- SiO2 (P6322, #182), neutral vacant Si site (VSi), 36 atoms per supercell: PBE calculated largest spacing between adjacent energy levels near the Fermi level 4.398 eV, calculated gap between the highest occupied and lowest unoccupied levels 0.164 eV; vs expt.: undoped SiO2 (phase not stated): band gap 9.0 eV (300 K)
- Li2NbBiO6 (R-3): HSE06@PBE calculated largest spacing between adjacent energy levels near the Fermi level 2.872 eV, calculated gap between the highest occupied and lowest unoccupied levels 2.872 eV
- ordered Si0.5Ge0.5 (Cm, #8): GFN1-xTB (tight binding) calculated largest spacing between adjacent energy levels near the Fermi level 0.337 eV, calculated gap between the highest occupied and lowest unoccupied levels 0.337 eV; vs expt.: Si0.5Ge0.5 (alloy, amorphous): optical gap 1.45 eV (film, hydrogenated a-Si,Ge:H, about 50 at.% Ge, glow discharge, Tauc plot)
- GaAl4P5 (Cm), neutral P-on-Al antisite (site 2 of 4), 30-atom cell: HSEsol calculated largest spacing between adjacent energy levels near the Fermi level 1.126 eV, calculated gap between the highest occupied and lowest unoccupied levels 0.264 eV
- RbSn2AsBr2 (P-6m2, #187), Cl substituting for Br (ClBr), 1 out of 8: HSE06 (remark: doubtful) calculated largest spacing between adjacent energy levels near the Fermi level 0.294 eV
- scheelite SrWO4, vanadium substituting for W, 1 out of 4: HSEsol calculated largest spacing between adjacent energy levels near the Fermi level 4.003 eV, calculated gap between the highest occupied and lowest unoccupied levels 0.745 eV, net spin magnetization integrated over the cell 1 Bohr magnetons, largest local magnetic moment (spin contribution) 0.254 Bohr magnetons
- CsLuS2 (P63/mmc): rSCAN calculated largest spacing between adjacent energy levels near the Fermi level 2.518 eV, calculated gap between the highest occupied and lowest unoccupied levels 2.518 eV
- tetragonal SiS2 (I-42d, #122), neutral S self-interstitial (S_i), 24 atoms per supercell: PBE calculated largest spacing between adjacent energy levels near the Fermi level 2.340 eV, calculated gap between the highest occupied and lowest unoccupied levels 2.340 eV
- sphalerite-type CdTe: PBE0@PBE calculated largest spacing between adjacent energy levels near the Fermi level 2.107 eV, calculated gap between the highest occupied and lowest unoccupied levels 2.107 eV; vs expt.: band gap 1.44 eV
- ordered SnPtS3.5Se0.5 (P3m1, #156): HSE06@PBE calculated largest spacing between adjacent energy levels near the Fermi level 1.043 eV, calculated gap between the highest occupied and lowest unoccupied levels 1.043 eV
- GeSiO4 (P21), neutral Si vacancy, 24-atom cell: LDA calculated largest spacing between adjacent energy levels near the Fermi level 2.056 eV, calculated gap between the highest occupied and lowest unoccupied levels 0.759 eV
- Zn2InAl3O8 (Cm), neutral O vacancy (site 2 of 8), 28-atom cell: PBEsol calculated largest spacing between adjacent energy levels near the Fermi level 1.042 eV, calculated gap between the highest occupied and lowest unoccupied levels 1.042 eV
- ordered Sn0.25Ge0.25Si0.5O2 (C2, #5): PBE0 calculated largest spacing between adjacent energy levels near the Fermi level 6.060 eV, calculated gap between the highest occupied and lowest unoccupied levels 6.060 eV
- YGaAl6N8 (Pm, #6), neutral Ga antisite on the Al site (GaAl) (site 1 of 6), 32 atoms per supercell: PBE calculated largest spacing between adjacent energy levels near the Fermi level 2.755 eV, calculated gap between the highest occupied and lowest unoccupied levels 2.755 eV
- BaSrTi2O6 (R3m): HSE03 calculated largest spacing between adjacent energy levels near the Fermi level 3.377 eV, calculated gap between the highest occupied and lowest unoccupied levels 3.377 eV; vs expt.: Ba0.5Sr0.5TiO3 (alloy, Pm-3m): optical gap 3.2 eV (film, spin-coated at 8000 rpm on Si, annealed at 850 C, Tauc plot from reflectance)
- ordered Sc0.25Ga0.5Al0.25N (P-42m, #111), neutral Sc antisite on the Al site (ScAl), 32 atoms per supercell: vdW-DF-cx calculated largest spacing between adjacent energy levels near the Fermi level 2.516 eV, calculated gap between the highest occupied and lowest unoccupied levels 2.516 eV
- ordered Cd0.5Zn0.5Se (P3m1, #156), P substituting for Se (PSe) (next to 3 Cd and 1 Zn), 1 out of 18: HSE06 (remark: doubtful: the k-mesh, or the interpolation on it, may be too coarse) calculated largest spacing between adjacent energy levels near the Fermi level 1.120 eV; vs expt.: undoped Cd0.5Zn0.5Se (alloy, F-43m): band gap 2.1 eV (experimental value quoted from Adachi's 2009 compilation)
- ordered Cd0.75Zn0.25S (P-43m, #215), In substituting for Zn (InZn), dopant: In, 12.5%: LDA calculated largest spacing between adjacent energy levels near the Fermi level 1.071 eV, calculated gap between the highest occupied and lowest unoccupied levels 0.000 eV
- ordered Hf0.25Zr0.25Ti0.5O2 (Pm, #6), N substituting for O (NO) (site 7 of 8), 1 out of 16: RPBE calculated largest spacing between adjacent energy levels near the Fermi level 1.751 eV, calculated gap between the highest occupied and lowest unoccupied levels 0.671 eV
- ordered YTa0.5Nb0.5O4 (P2, #3), N substituting for O (NO) (site 3 of 4), dopant: N, 12.5%: PBE calculated largest spacing between adjacent energy levels near the Fermi level 2.106 eV, calculated gap between the highest occupied and lowest unoccupied levels 0.170 eV
- ordered ZnSe0.5Te0.5 (R3m, #160): HSE06 calculated largest spacing between adjacent energy levels near the Fermi level 1.592 eV, calculated gap between the highest occupied and lowest unoccupied levels 1.592 eV; vs expt.: ZnSe0.5Te0.5 (alloy, F-43m): band gap 2.12 eV
- ordered Zr0.25Ti0.75O2 (C222, #21), neutral vacant Ti site (VTi) (site 2 of 2), 36 atoms per supercell: AM05 calculated largest spacing between adjacent energy levels near the Fermi level 2.072 eV, calculated gap between the highest occupied and lowest unoccupied levels 0.000 eV
- Mg5CdO6 (C2/m), neutral O vacancy (next to 2 Cd and 4 Mg), 24-atom cell: PBE0 calculated largest spacing between adjacent energy levels near the Fermi level 3.865 eV, calculated gap between the highest occupied and lowest unoccupied levels 3.865 eV
- ZnTe (Imm2, #44), neutral vacant Te site (VTe), 32-atom simulation cell, -3% equibiaxial strain parallel to (110): BLYP calculated largest spacing between adjacent energy levels near the Fermi level 1.477 eV, calculated gap between the highest occupied and lowest unoccupied levels 1.477 eV; vs expt.: undoped ZnTe (F-43m): band gap 2.26 eV
- rutile GeO2 (P42/mnm, #136), Cl substituting for O (ClO), 1 out of 16: PBE calculated largest spacing between adjacent energy levels near the Fermi level 0.374 eV, calculated gap between the highest occupied and lowest unoccupied levels 0.000 eV; vs expt.: undoped GeO2 (rutile, P42/mnm): optical gap 5.35 eV (direct-allowed transition)
- MgGeO3 (R32, #155), neutral O self-interstitial (O_i), 40 atoms per supercell: HSE06@PBE calculated largest spacing between adjacent energy levels near the Fermi level 4.780 eV, calculated gap between the highest occupied and lowest unoccupied levels 4.780 eV; vs expt.: undoped MgGeO3 (Pbca): optical gap 5.68 eV (polycrystal, 295 K, diffuse reflectance)
- Y3ScO6 (R3): AM05 calculated largest spacing between adjacent energy levels near the Fermi level 4.578 eV, calculated gap between the highest occupied and lowest unoccupied levels 4.578 eV
- GeS (R3m), C substituting for Ge, under -3% of biaxial strain in the (0001) plane, 1 in 16: mBJ calculated largest spacing between adjacent energy levels near the Fermi level 0.903 eV, calculated gap between the highest occupied and lowest unoccupied levels 0.097 eV; vs expt.: undoped GeS (Pnma): band gap 1.6 eV
- ordered Mg0.5Zn0.5Cl2 (C2/m, #12), In substituting for Mg (InMg), +1.6% biaxial strain in the (100) plane ({0001} of the parent hexagonal lattice), 1 in 6 substituted: PBE+D3(BJ) calculated largest spacing between adjacent energy levels near the Fermi level 2.676 eV, calculated gap between the highest occupied and lowest unoccupied levels 0.253 eV
- ordered WS0.5Se1.5 (P-1, #2), neutral vacant Se site (VSe) (site 3 of 3), 24 atoms per supercell: r²SCAN+D3(BJ) calculated largest spacing between adjacent energy levels near the Fermi level 0.517 eV, calculated gap between the highest occupied and lowest unoccupied levels 0.517 eV
- ordered GeS0.5Se0.5 (Pmn21, #31): PBEsol calculated largest spacing between adjacent energy levels near the Fermi level 0.810 eV, calculated gap between the highest occupied and lowest unoccupied levels 0.810 eV; vs expt.: GeS0.5Se0.5 (alloy, Pnma): band gap 1.28 eV (optical absorption)
- YSc3InN5 (R3m, #160): r²SCAN calculated largest spacing between adjacent energy levels near the Fermi level 0.876 eV, calculated gap between the highest occupied and lowest unoccupied levels 0.876 eV